Calculated properties

crystal & space group & system & experiment & method & remark & result \\
\hline
C20H10N2 & P-1 & - & a = 3.79, b = 12.861, c = 13.503 Å (100 K, X-ray diffraction, on the paper's own axes) & r²SCAN+D3(BJ) & - & a-axis lattice constant 3.769 angstrom; b lattice parameter 12.64 angstrom; cell length c 13.42 angstrom; volumetric mass density 1.452 g cm⁻³; average nearest-neighbor distance ⟨d$_{NN}$⟩ 1.171 angstrom; smallest first-neighbour distance of carbon 1.081 angstrom \\
ordered Sn$_{0.375}$Si$_{0.625}$ & I$\bar{4}$2m, #121 & - & - & r²SCAN & - & a-axis lattice constant 5.868 angstrom; cell length c 11.72 angstrom \\
CaZr$_2$Ir$_2$ & I4/mmm, #139 & ε$_{biax}$ = -1.5% in the (001) plane & - & r²SCAN & - & a-axis lattice constant 4.442 angstrom; cell length c 11.20 angstrom; volumetric mass density 9.127 g cm⁻³; average nearest-neighbor distance ⟨d$_{NN}$⟩ 2.782 angstrom; smallest first-neighbour distance of calcium 3.394 angstrom; largest Ca–ligand distance in the first coordination shell 3.573 angstrom \\
FeCo2Ge4 & C2/m & - & - & PBEsol & - & a-axis lattice constant 12.11 angstrom; b lattice parameter 3.001 angstrom; cell length c 6.013 angstrom; volumetric mass density 7.761 g cm⁻³; average nearest-neighbor distance ⟨d$_{NN}$⟩ 2.284 angstrom; cell angle beta (conventional cell) 114.7 deg \\
Sc$_3$Zn$_9$Al$_2$ & C2/m, #12 & - & - & r²SCAN & - & a-axis lattice constant 12.78 angstrom; b lattice parameter 9.140 angstrom; cell length c 4.108 angstrom \\
HfZrCo4 & F-43m & - & - & r²SCAN & - & a-axis lattice constant 6.820 angstrom; volumetric mass density 10.59 g cm⁻³; average nearest-neighbor distance ⟨d$_{NN}$⟩ 2.544 angstrom \\
HgZn$_2$S$_2$Te & P3m1, #156 & phosphorus replacing tellurium (next to 4 Zn), substitution level 1/8 & - & r²SCAN & - & a-axis lattice constant 4.042 angstrom; cell length c 20.34 angstrom; mean dopant-site bond length (CN = 4) 2.295 angstrom; atomic volume change ΔΩ/Ω$_0$ -1.935 % \\
CaC2 & I4/mmm & - & a = 3.87, c = 6.37 Å (C11 tetragonal) & optB86b-vdW & - & a-axis lattice constant 3.835 angstrom; cell length c 6.367 angstrom \\
BaCuO$_2$ (barium cuprate) & Cmmm, #65 & - & - & r²SCAN & - & a-axis lattice constant 5.669 angstrom; b lattice parameter 11.57 angstrom; cell length c 3.723 angstrom; volumetric mass density 6.334 g cm⁻³; average nearest-neighbor distance ⟨d$_{NN}$⟩ 2.148 angstrom; smallest first-neighbour distance of barium 2.682 angstrom \\
MoNi$_2$Cu & P4/mmm, #123 & - & - & r²SCAN & - & a-axis lattice constant 2.608 angstrom; cell length c 7.010 angstrom \\
calcite-type iron borate & - & - & a = 4.628, c = 14.488 Å (calcite type, 298 K, X-ray powder diffraction) & r²SCAN+D3 & D3 may have made this false & a-axis lattice constant 4.660 angstrom; cell length c 14.585 angstrom \\
B4 magnesium selenide & - & - & a = 4.145, c = 6.723 Å (hexagonal); MgSe (rock salt, Fm-3m): density 4.2 g/cm³ & HSE06 & - & a-axis lattice constant 4.229 angstrom; cell length c 6.813 angstrom; volumetric mass density 3.251 g cm⁻³; average nearest-neighbor distance ⟨d$_{NN}$⟩ 2.577 angstrom; smallest first-neighbour distance of magnesium 2.577 angstrom; largest Mg–ligand distance in the first coordination shell 2.583 angstrom \\
Ti2N2S & P63/mmc & P substituting for S, 1 in 6 & - & r²SCAN & - & a-axis lattice constant 3.385 angstrom; cell length c 12.19 angstrom; mean dopant-site bond length (CN = 12) 2.815 angstrom; atomic volume change ΔΩ/Ω$_0$ 0.172 % \\
CuInAl & Ima2 & Zn substituting for Al, 12.5% Zn & - & r²SCAN & - & a-axis lattice constant 5.086 angstrom; b lattice parameter 6.404 angstrom; cell length c 6.255 angstrom; mean dopant-site bond length (CN = 7) 2.789 angstrom; atomic volume change ΔΩ/Ω$_0$ -0.124 % \\
Mn$_2$B (dimanganese boride) & I4/mcm, #140 & - & a = 5.15, c = 4.21 Å (CuAl2 type (C16)), density 7.2 g/cm³ (CuAl2 type, directly measured, not X-ray, direct density measurement) & PBEsol & - & a-axis lattice constant 5.025 angstrom; cell length c 4.069 angstrom; volumetric mass density 7.802 g cm⁻³; average nearest-neighbor distance ⟨d$_{NN}$⟩ 2.110 angstrom; shortest interatomic distance 2.035 angstrom \\
SnS$_2$ (tin disulfide) & R$\bar{3}$m, #166 & - & a = 3.647, c = 53.118 Å (18R) & r²SCAN+rVV10 & - & a-axis lattice constant 3.663 angstrom; cell length c 53.67 angstrom \\